Calculated properties

Eu2SnBr6 [#166] / r²SCAN+rVV10 / mean Bader charge on europium atoms: 1.53 e / mean Bader charge on tin atoms: 1.19 e / mean Bader charge on bromine atoms: -0.71 e
TbBi2O4Br [#123], Bi_Tb center, in the growth that favours it most / r²SCAN with HSE06 band edges (remark: further charges may be stable) / formation energy with the Fermi level at midgap: -0.02 eV
AcBiAs2 [Pm] / r²SCAN+rVV10 shifted to the HSE06 gap / calculated absorption threshold measured from the band-gap energy: 0.29 eV / direct optical absorption onset E_onset at 10 μm⁻¹: 0.82 eV / 589 nm absorption coefficient due to k-conserving transitions: 48 per μm / ideal PCE at 0.5 μm absorber thickness (direct transitions only): 5.6 %
Ag2ZnO4 [#88] / r2SCAN meta-GGA / VB1–VB2 splitting: 0.19 eV
ZnGa2GeN4 [#121], Al_Ge center, in equilibrium with the phases into which the crystal would decompose / r²SCAN with HSE06 band edges (remark: further charges may be stable) / formation energy at the VBM for charge state +1: 2.51 eV / formation energy at the VBM for charge state 0: 2.23 eV / formation energy at the VBM for charge state -1: 2.60 eV
CaCu6Zn6 [#71] / r2SCAN meta-GGA / Re(ε) at 633 nm: -20 / imaginary relative permittivity (2nk) at 633 nm: 11
HfMnGe [#129] / r2SCAN meta-GGA / cell volume per atom: 16.8 Å³/atom
AuZn3 [#194], on the lattice of PdZn3 / DFT (PBEsol) / ρ(300 K): 4.7 μΩ·cm
terbium gallium garnet (Tb3Ga5O12) / r2SCAN meta-GGA / compression modulus: 179 GPa
8H-SiC, at 2.5 GPa / Tersoff (force field) / cell volume per atom: 9.7 Å³/atom; vs experimental value: SiC (8-layer polytype, P63mc) at ambient pressure: volume 10.34 Å³/atom (diffraction)
MgHfIrIn [#216] / DD-RSH-CAM / calculated bandgap: 0.97 eV
V4Fe3Ru [#123] / r2SCAN meta-GGA / μ_V: -0.79 μ_B / μ_Ru: 0.33 μ_B
tetragonal AgIn5Se8(001) on top of cubic RbMnF3(100) / r²SCAN+rVV10 / interface separation energy: 0.473 J/m^2 / smallest cross-interface atomic separation: 2.43 Å / interface dipole potential: -0.159 eV
V4Rh5In [#123] / r2SCAN meta-GGA / largest spin magnetic moment in an atom-centered sphere: 1.06 μ_B
InGa2AlO6 [#15] / r2SCAN meta-GGA / average volume of indium atoms by Bader partitioning: 11.3 Å^3 / average volume of gallium atoms by Bader partitioning: 8.6 Å^3 / average volume of aluminum atoms by Bader partitioning: 3.3 Å^3 / average volume of oxygen atoms by Bader partitioning: 13.0 Å^3
YMgPt4 [#216] / r2SCAN meta-GGA / cell volume per atom: 17.9 Å³/atom
W2Ru5Ir [I4/mmm] / r2SCAN meta-GGA / ε_2 at 0.5 eV excluding the intraband (Drude) term: 77 / ε_2 at 0.75 eV excluding the intraband (Drude) term: 50 / ε_2 at 1 eV excluding the intraband (Drude) term: 60 / ε_2 at 1.25 eV excluding the intraband (Drude) term: 52 / ε_2 at 1.5 eV excluding the intraband (Drude) term: 56 / ε_2 at 2 eV excluding the intraband (Drude) term: 40
MgPdO3 [#194] / HSE06 hybrid DFT / formation enthalpy: -1.03 eV atom⁻¹
Au2AgAl [#139] / r2SCAN meta-GGA / color coordinate L*: 85 / a*: 2 / b* coordinate in CIELAB colour space: 3 / CIELAB chroma C*: 4
Cu2HgSnTeSe3 [#8], at 300 K / r²SCAN+rVV10 / phononic part of the thermal conductivity for heat flow along the crystallographic a axis: 1.9 W/m·K / lattice thermal conductivity along the b axis: 1.8 W/m·K / κ_L,c: 1.6 W/m·K
TaMoC [#12], dilute Cu impurity / r2SCAN meta-GGA / Cu solution energy E_sol: 1.91 eV / enthalpy of dissolution per Cu atom at saturation: 1.91 eV / Cu solute misfit volume ΔV: -2.6 Å^3 / excess of the dissolution enthalpy at saturation over its element-referenced value: 0.00 eV
WS2 [P63mc] / r²SCAN+rVV10 / lowest q = 0 optical phonon frequency ν_opt (minus sign if imaginary): 27.70 1/cm
Ra2TeSe2 [#139] / r²SCAN+rVV10 / mean Bader charge on radium atoms: 1.47 e / mean Bader charge on tellurium atoms: -0.57 e / mean Bader charge on selenium atoms: -1.19 e
HgZnPdF6 [#163] / r2SCAN meta-GGA / convex hull distance ΔE_hull: 38 meV/atom / E_coh: 3.09 eV atom⁻¹ / ρ: 6.45 g/cm3 / DFT+SOC formation energy: -1.827 eV atom⁻¹
Ca2Fe3IrGe4 [#1], double counting: fixed, bands: r2scan, kelvin: 600 / r²SCAN+DMFT at 600 K with a fixed double counting / smaller of the magnetic-ion shares of the valence and conduction band edge states in DMFT, taken as 0 when no gap exists or a wide band sets it: 0.00 %
MnV2S4 [#12] / r2SCAN meta-GGA / minimum vanadium–sulfur bond distance d_min: 2.34 Å / minimum manganese–sulfur bond distance d_min: 2.52 Å
Sn4Hg2S3Te3 [#6] / HSE06 hybrid DFT / calculated min. direct gap: 1.120 eV
AgMgGaSe3 [#8], Al_Mg center / HSE06 hybrid DFT / (+1/0) donor level above the valence band: 1.27 eV / donor ionization energy (+1/0): 0.03 eV
BeZn8As6 [#35] / HSE06 hybrid DFT / calculated bandgap: 0.60 eV
Ni5O8 [R-3m], at 300 K / r²SCAN+U / median MFP of heat-carrying phonons: 79 nm / median group velocity of heat-carrying phonons: 4.1 km s⁻¹ / median τ_ph (heat carriers): 18 ps
Sc2Ag3In3 [Pmmm] / r2SCAN meta-GGA / reflectance trough wavelength: 410 nm / reflectance at the dip: 41 %
ThSe2 [Pnma] / r²SCAN+rVV10 / electron band mass: 0.74 mₑ